Calculated properties

Formula & Space group & Case & Theory & Remark & Result & observed \\
\hline
O7SbY3 & Cmcm, #63 & CB electrons & r²SCAN + SOC & - & (S²σ/τ)_max at room temperature 3.0 ×10¹⁰ W/(m K² s); (S²σ/τ)_max at T = 600 K 8.2 ×10¹⁰ W/(m K² s); (S²σ/τ)_max at T = 900 K 14 ×10¹⁰ W/(m K² s) & - \\
Ba2CaO6Pt & Fm-3m, #225 & - & DFT (r2SCAN) & - & magnetization M 0.20 Bohr magnetons per atom & - \\
Al3BN2P2 & P-4m2, #115 & - & DFT (LDA) & - & mean atomic volume 12.5 Å³ per atom & - \\
AsClF4Fr2O & I4mm, #107 & - & DFT (r2SCAN) & - & average electron effective mass 0.93 m₀ & - \\
NbRh2Sb2Y & Pmn21, #31 & - & DFT (r2SCAN) & signs depend on the cell's orientation & linear electrooptic coefficient r23 (ionic term) -0.83 pm/V; linear electrooptic coefficient r42 (ionic term) -0.82 pm/V; linear electrooptic coefficient r33 (ionic term) -0.03 pm/V; linear electrooptic coefficient r13 (ionic term) 1.02 pm/V; linear electrooptic coefficient r51 (ionic term) 0.95 pm/V & - \\
BiPd6O8 & Fm-3m & - & DFT (r2SCAN) & - & 6s-projected electron count per Bi site in the occupied bands 1.7; bismuth 6s band centre (filled states only, Fermi level at zero) -9.36 eV; 6p-projected electron count per Bi site in the occupied bands 1.2; bismuth 6p band centre (filled states only, Fermi level at zero) -5.49 eV; 4d-projected electron count per Pd site in the occupied bands 8.5; palladium 4d band centre (filled states only, Fermi level at zero) -2.84 eV & - \\
Rh2AuSi & P4/mmm & - & DFT (r2SCAN) & - & EFG V_zz (Rh) 0.51 ×10²¹ V/m²; Rh quadrupolar asymmetry parameter η_Q 0.00; Si quadrupolar asymmetry parameter η_Q 0.00 & - \\
BFe4Gd & P6/mmm, #191 & - & DFT (r2SCAN) & metallic, and in good metals electrons carry most of the heat & Pugh's ratio B/G 1.71; longitudinal sound velocity 5.62 km s⁻¹; transverse acoustic velocity 3.22 km s⁻¹; mean sound speed 3.58 km s⁻¹; Debye characteristic temperature 451 K; minimum lattice thermal conductivity 1.2 W/(m K) & - \\
HgO4S & Pmn21, #31 & - & hybrid DFT (HSE06) & - & calculated E_g^dir 3.71 eV; calculated E_g^SOC 3.18 eV; mass per unit volume 6.24 g/cm³; energy relative to the most stable decomposition products -45 meV per atom & band gap = 4.13 eV (298 K, UV-Vis-NIR transmittance), density = 6.47 g/cm³ (orthorhombic, 298 K) \\
ScZn2Zr & Cmcm, #63 & - & DFT (r2SCAN) & - & EFG V_zz (Sc) 0.95 ×10²¹ V/m²; Sc quadrupolar asymmetry parameter η_Q 0.70; magnitude of e²qQ/h at the Sc site 5.05 MHz; highest nuclear quadrupole resonance frequency of scandium 1.03 MHz; EFG V_zz (Zr) -2.18 ×10²¹ V/m²; Zr quadrupolar asymmetry parameter η_Q 0.02 & - \\
FeNi6(10-11) surface & R-3, #148 & 4.1 Å thick layer & HLE17 & - & workfunction 4.72 eV & - \\
Mg2GdAg & I4/mmm & at 1.5 GPa & vdW-DF2 & - & magnetization M 0.00 Bohr magnetons per atom & - \\
P2Si & Pnnm, #58 & - & r²SCAN, from the Fermi surface & - & direction-averaged plasma frequency 3.63 eV & - \\
SeZn & - & - & DFT (r2SCAN) & - & static dielectric constant κ 9.5 & static permittivity = 9.1 (clamped) \\
a-C-H-Si (37 at.% H and 5 at.% Si, balance C, ρ = 2.459 g/cm³) & - & - & r²SCAN+rVV10 & a learned potential made the glass; the glass is under strong stress; this method failed its lab check; its conductivities tend to be low & Allen-Feldman thermal conductivity at 600 K 1.84 W/(m K) & - \\
Rh3Zn & Cmmm, #65 & - & DFT (r2SCAN) & - & reflectance at 450 nm 67 %; reflectance at 550 nm 75 %; reflectance at 633 nm 78 %; reflectance at 650 nm 79 % & - \\